{"compound": "monoclinic NOP", "space_group": "Cc", "method": "HSE06 hybrid DFT", "calculated band gap [eV]": 6.77}
{"compound": "cubic AgMoZn6", "space_group": "Fm-3m", "method": "r2SCAN meta-GGA", "calculated band gap [eV]": 0.00}
{"compound": "Cd2SSe", "space_group": "P-4m2", "method": "HSE06@PBE", "calculated band gap [eV]": 1.63}
{"compound": "2H-SnS2", "space_group": "P-3m1", "system": "+1% biaxial strain in the (0001) plane", "method": "GW (G0W0@PBE)", "calculated band gap [eV]": 1.83, "measured": "unstrained SnS2 (P-3m1): band gap 2.34 eV (indirect absorption edge at 5-300 K)"}
{"compound": "cubic Li3Sb", "space_group": "Fm-3m", "method": "HSE06@PBE", "calculated band gap [eV]": 1.20, "measured": "band gap 1.25 eV (β)"}
{"compound": "tetragonal BaGd2O5Pt", "space_group": "P4/mbm", "method": "HSE06 hybrid DFT", "calculated band gap [eV]": 3.96}
{"compound": "rhombohedral Ag3Na3Sb2", "space_group": "R-3m", "method": "HSE06 hybrid DFT", "calculated band gap [eV]": 0.65}
{"compound": "monoclinic Ba2F6OTi", "space_group": "Cc", "method": "GW (G0W0@r²SCAN)", "calculated band gap [eV]": 7.16}
{"compound": "orthorhombic N3Rb", "space_group": "Cmcm", "method": "evGW0", "calculated band gap [eV]": 7.84}
{"compound": "tetragonal InN2Ti", "space_group": "P4/mmm", "system": "1/1 SL", "method": "r2SCAN meta-GGA", "calculated band gap [eV]": 0.00}
{"compound": "trigonal NaScTe2", "space_group": "P-3m1", "method": "HSE06 hybrid DFT", "calculated band gap [eV]": 1.33, "measured": "NaScTe2 (R-3m): band gap 1.2 eV (powder, optical absorption)"}
{"compound": "cubic ClCrSe", "space_group": "F-43m", "method": "HSE06 hybrid DFT", "calculated band gap [eV]": 2.20}
{"compound": "trigonal Ge5Si", "space_group": "P3m1", "system": "+2.25% (11-20) biaxial strain", "method": "rev-vdW-DF2", "calculated band gap [eV]": 0.00}
{"compound": "monoclinic C2Cl6", "space_group": "C2/m", "method": "r²SCAN+rVV10", "calculated band gap [eV]": 4.77}
{"compound": "monoclinic As2Te3", "space_group": "Cm", "method": "rev-vdW-DF2", "calculated band gap [eV]": 0.16, "measured": "As2Te3 (C2/m): band gap 1.0 eV (298 K)"}
{"compound": "massicot (OPb)", "method": "DD-r²SCANH with spin-orbit coupling", "calculated band gap [eV]": 3.44, "measured": "band gap 2.8 eV (massicot (β), approximate value)"}